* amorphous Ti88Zr12 oxide: r²SCAN+rVV10 (remark: a learned potential made the glass) density 4.10 g/cm³
* AlMnV₆ [Pm3̄, cubic]: r²SCAN Curie temperature 459 K, mean field temperature 615 K, magnon bandwidth 344 meV
* K₂GeP₂ [Ibam, orthorhombic]: HSE computed band gap 1.91 eV
* Ag(111)/NaTaO₃(120): r²SCAN+rVV10 (remark: this method failed a lab check: a work of adhesion's change between two substrates) work of separation 0.44 J/m², work of adhesion (at most twice the metal's surface energy) 0.44 J/m², contact angle 130 degrees
* BaCrAsO6 [P312]: r²SCAN+U and HSE06 largest shear thickness coupling k2 0.0 %, largest clamped film e31f 0.09 C/m², largest harvesting figure 0.06 GPa
* Cd₂Ge₃O₈ [P4₃32, cubic]: HSE computed band gap 3.63 eV
* ZnLaSi [P4/nmm, tetragonal], in the unit cell of LaZnAl: GGA-PBEsol density of states within about 0.2 eV of the Fermi level 0.881 states/eV per atom, Drude plasma energy (mean over directions) 3.726 eV, Drude plasma energy (in the basal plane) 4.277 eV, Drude plasma energy (along c) 2.253 eV, resistivity times mean free path, ρλ (mean over directions) 14.73 10⁻¹⁶ Ω m², resistivity times mean free path, ρλ (in the basal plane) 12.01 10⁻¹⁶ Ω m²
* U₂CeCs₂Se₆ [C2/m, monoclinic]: HSE computed least direct gap 0.66 eV
* AlLi₂NaF₆ [R3, rhombohedral]: r²SCAN field gradient Vzz (Na) 0.29 ×10²¹ V/m², field gradient's asymmetry (Na) 0.00, quadrupole coupling size (Na) 0.727 MHz, highest NQR line (Na) 0.364 MHz, field gradient Vzz (Al) 0.009 ×10²¹ V/m², field gradient's asymmetry (Al) 0.00
* CaIn [Pm-3m]: r²SCAN strongest Raman line efficiency 0 ×10⁻⁹ per cm per sr, total Raman efficiency 0 ×10⁻⁹ per cm per sr
* K0.5Ag0.5TaO3/LaGa0.75Sc0.25O3 on LaGa0.75Sc0.25O3(001): a dielectric-dependent hybrid+SOC hole barrier from the first layer into the second 0.268 eV, computed first layer's gap 3.589 eV, computed second layer's gap 6.467 eV
* Cu15Si4 [I-43d]: r²SCAN highest phonon frequency 330 cm-1, mean phonon frequency 186 cm-1, Debye temperature of the mean phonon frequency 357 K, widest phonon gap 24 cm-1, zero point energy 34.6 meV/atom, isochoric specific heat at 298 K 0.412 J/(g K)
* cobalt monoboride (CoB) [Pnma, orthorhombic], +1.5% shear deformation between [100] and [010]: PET-MAD-S 1.6 (machine-learned potential) energy relative to the unstrained cell 0.948 meV/atom, shear stress 2.729 GPa
* amorphous ZrSiO4, interstitial Cu, mean over sites: HSE (remark: this method missed its lab check; a learned potential made the glass) vertical level above valence band (charge -1 to 0) 2.21 eV, vertical level below conduction band (charge -1 to 0) 3.36 eV
* YGe(111) on an Ir₃Si₄(100) substrate: r²SCAN+rVV10 work of separation 2.37 J/m², shortest distance across 2.49 Å, contact potential -1.05 eV
* Ca4YO(BO3)3 [Cm], electrons: HSE06+SOC Seebeck coefficient at 600 K (doping 1e+18 per cm³) -527 μV/K, Seebeck coefficient at 600 K (doping 1e+19 per cm³) -331 μV/K, Seebeck coefficient at 600 K (doping 1e+20 per cm³) -156 μV/K, Seebeck coefficient at 600 K (doping 1e+21 per cm³) -51 μV/K
* Al₂FeU [Cmcm, orthorhombic]: r²SCAN shear modulus 56 GPa, Young's modulus 143 GPa
* L21 InCu₂Sm: r²SCAN energy of formation -0.36 eV per atom
* ordered Mg₀.₅Cd₀.₅S₀.₇₅Se₀.₂₅ [P4/mmm, tetragonal]: MACE-MPA-0 (machine-learned potential) (remark: without LO-TO splitting) top optical phonon 247 cm⁻¹
* InHgCsF₆ [P312, trigonal]: GGA-PBEsol shear modulus (Hill average) 7.95 GPa, Young's modulus (Hill average) 21.61 GPa, elastic constant C11 49.67 GPa, elastic constant C12 35.44 GPa, elastic constant C13 16.55 GPa
* ordered In₀.₅Al₁.₅NAs [Cm, monoclinic], in the unit cell of GaAl₃N₂As₂: GGA-PBEsol density of states within about 0.2 eV of the Fermi level 0.060 states/eV per atom
* Pd₂Co₂Zr₂HfAs₄ [Pm, monoclinic]: r²SCAN electrons per atom (filled shells, Pd 4d) 9.2, band centre from the Fermi level (filled shells, Pd 4d) -3.57 eV, electrons per atom (filled shells, As 4s) 1.5, band centre from the Fermi level (filled shells, As 4s) -12.14 eV, electrons per atom (filled shells, As 4p) 3.7, band centre from the Fermi level (filled shells, As 4p) -4.28 eV
* amorphous Zn42Ge29W20Ga9 oxide: r²SCAN+rVV10 (remark: a learned potential made the glass) electronic dielectric constant 3.55, static dielectric constant 10.8
* tetragonal rutile tin dioxide, Hᵢ–v_O center: HSE (remark: the atom fills the vacancy; shallow levels aren't counted) lowest stable charge 1 e
* cubic strontium titanate(110) [Pm3̄m, cubic], terminated by half a plane of O, with SrTiO beneath, from the bulk band edges: HSE surface ionization energy 7.10 eV [observed: SrTiO3 (cubic perovskite, Pm-3m): surface ionisation energy = 7.5 eV ((001) face, photoelectron spectroscopy)]
* In₃CsCl₈ [P3̄m1, trigonal]: HSE computed least direct gap 3.71 eV, computed band gap with spin-orbit coupling 3.45 eV
* AuPdTe₄ [C2/m, monoclinic]: r²SCAN+rVV10 mean Bader charge (Pd) -0.15 e, mean Bader charge (Au) -0.30 e, mean Bader charge (Te) 0.11 e
* Al₃Mn₂Nb₃ [Immm, orthorhombic]: r²SCAN elastic constant (C44) 111 GPa, elastic constant (C55) 111 GPa, elastic constant (C66) 104 GPa
* ruarsite (RuAsS) [P21/c]: r²SCAN computed least direct gap 1.32 eV, computed band gap with spin-orbit coupling 1.01 eV [observed: optical gap = 1.2 eV (arsenopyrite type, 298 K, approximate, diffuse reflectance)]
* RuBiSr₂O₆ [P2₁/c, monoclinic]: r²SCAN mean on site force constant (Sr) 102 N/m, mean on site force constant (Bi) 178 N/m, mean on site force constant (Ru) 472 N/m, mean on site force constant (O) 133 N/m
* AuSeO₃ [P1̄, triclinic]: r²SCAN+rVV10 energy of formation -0.50 eV per atom
* Sn₄Ag₃ [C2/m, monoclinic]: GGA-PBEsol volume 22.7 Å³ per atom